When Zr_{Y} in BO12S3Y (C2/c, no. 15) is calculated with HSE06, the donor level (+/0) above Ev is 4.43 eV and the donor level (+/0) below Ec is 3.14 eV. When the (11-1) surface of GeNTe (C2/m) (ending in Te over Ge) is calculated with r²SCAN+rVV10, the calculated Eg,surf is 0.44 eV. Experimentally, Ag3AsO4 (P-43n) has an optical gap of 1.55 eV (from a Tauc plot for direct transitions, at an unstated temperature, by diffuse reflectance, on a powder). We ran HSE06 on silver arsenate (I-42m, no. 121) and found that its calculated band gap is 1.30 eV. We ran r²SCAN+rVV10 shifted to the HSE06 gap on BiKMg (P4/nmm, no. 129) and found that its no(589 nm) is 3.64 and its c-axis refractive index at 589 nm is 3.50. When BaAu2F12 (P-4m2) is calculated with rev-vdW-DF2, the volume is 17.8 A^3/atom. We ran r²SCAN on AsMgO6Sb (P-31c, no. 163) (calculated at 600 K) and found that its ω at 50% κph accumulation is 96 1/cm and its ω at 90% κph accumulation is 283 1/cm. When HfO6SrTe (P-31c, no. 163) (calculated at 600 K) is calculated with r²SCAN, the median mean free path of heat carriers is 15 nm, the median group velocity vg of the heat carriers is 2.4 km/s and the median lifetime of heat-carrying phonons is 5.6 ps. We ran PBEsol+DMFT on Ge2LaMnRh (I-4m2, no. 119) and found that its largest local d moment surviving at long times in the paramagnet is 2.882 μ_B and its instantaneous d-shell moment (maximum over sites) is 3.200 μ_B. When Be3Fe (P4/mmm, no. 123) is calculated with PBEsol+SOC (remark: not the ground state), the mean density of states in a window of roughly ±0.4 eV centred on EF is 0.521 states/eV per atom, the max. atomic spin moment ms is 1.030 μ_B and the largest single-atom μ_orb (magnitude) is 0.018 μ_B. When the (111) surface of HoPt2 (Fd-3m) (ending in half a plane of Pt over Ho) is calculated with r²SCAN, the direction-averaged surface stress (tensile positive) is 1.6 N/m. We ran r²SCAN on Li3Pa3Se8V (R-3m, no. 166) and found that its Pa 6d projected DOS at the Fermi level (states/eV per Pa atom) is 0.63, its Pa 5f projected DOS at the Fermi level (states/eV per Pa atom) is 1.53, its V 3d projected DOS at the Fermi level (states/eV per V atom) is 0.17 and its Se 4p projected DOS at the Fermi level (states/eV per Se atom) is 0.056. We ran HSE06 on Vac_{B} in AsB2P (P-4m2, no. 115) (remark: further charges may be stable) and found that its donor level (+/0) above Ev is 0.13 eV, its donor level (+/0) below Ec is 1.67 eV, its acceptor level (0/−) above Ev is 0.82 eV, its acceptor level (0/−) below Ec is 0.99 eV, its double acceptor level (−/2−) above Ev is 1.30 eV and its double acceptor level (−/2−) below Ec is 0.51 eV. We ran PBEsol on Be2Li2PSb (P4mm, no. 99) and found that its lowest zone-center optical phonon frequency (negative if imaginary) is 100.1 1/cm. When Al6Ge4PtY2 (R-3m, no. 166) is calculated with r²SCAN, the bulk resistivity times mean free path along the axis where the product is largest is 112 ×10⁻¹⁶ Ω m². We ran r²SCAN on C3Hf4Sn (P63/mmc, no. 194) and found that its unscreened free-electron (Drude) plasma energy is 4.16 eV, its minimum unscreened ħω_p over polarizations is 3.80 eV, its lowest-energy plasmon is 19.79 eV, its total solar absorptance of an opaque surface is 47 %, its T_lum (film thickness 10 nm) is 26 % and its spectral extent of optical hyperbolicity is 0.00 eV. We ran r²SCAN on RhRuSnZr (F-43m, no. 216) and found that its TC is 291 K, its magnetic ordering temperature in the mean-field approximation is 392 K, its ΘCW is 388 K and its energy width of the spin-wave spectrum is 767 meV. We ran r²SCAN on LaPS (Pnma, no. 62) and found that its electron DOS effective mass is 0.36 m_e, its effective density of states in the conduction band at room temperature is 5.5e+18 per cm³, its energy distance from the lowest conduction band to the next is 0.39 eV, its hole effective mass mh* is 2.6 m_e, its effective hole mass for density of states calculations is 4.0 m_e and its valence band effective density of states Nv at room temperature is 2e+20 per cm³. When Ca2Pt3Rh (R-3m, no. 166) is calculated with r²SCAN, the bulk modulus is 148 GPa. When Co5O15Sr6 (C2, no. 5) (calculated at 300 K) is calculated with r²SCAN+U, the ω at 50% κph accumulation is 76 1/cm and the ω at 90% κph accumulation is 352 1/cm. When InLaS2 (R-3m, no. 166) is calculated with r²SCAN, the elastic stiffness coefficient c13 is 28.41 GPa, the elastic stiffness coefficient c33 is 61.44 GPa, the elastic stiffness coefficient c44 is 18.43 GPa, the polycrystalline Poisson's ratio ν (Hill average) is 0.294, the longitudinal wave velocity of the polycrystalline aggregate is 3.876 km/s and the polycrystalline shear wave velocity is 2.092 km/s. When AlAs4BIn2 (Amm2, no. 38) is calculated with PET-OMAD-S (machine-learned potential), the lowest zone-center optical phonon frequency (negative if imaginary) is 42.17 1/cm. We ran r²SCAN on Li2AgAl (F-43m) and found that its first-neighbor distance r(Li–Ag) is 2.72 Å, its first-neighbor distance r(Li–Al) is 2.72 Å and its nearest-neighbour spacing d(Li–Li) is 2.72 Å. We ran r²SCAN+rVV10 on Sn0.59Mg0.21Si0.2O1.79 glass (remark: a learned potential made the glass) and found that its harmonic heat capacity at 100 K is 0.177 J g⁻¹ K⁻¹, its harmonic heat capacity at 150 K is 0.273 J g⁻¹ K⁻¹, its harmonic heat capacity at 200 K is 0.350 J g⁻¹ K⁻¹, its harmonic heat capacity at 250 K is 0.410 J g⁻¹ K⁻¹, its harmonic heat capacity at room temperature is 0.455 J g⁻¹ K⁻¹ and its harmonic heat capacity at 400 K is 0.515 J g⁻¹ K⁻¹. When alpha-triphosphorus pentanitride (C2/c, no. 15) is calculated with r²SCAN, the Frohlich parameter (hole) is 1.8 and the Fröhlich α for electrons is 2.0.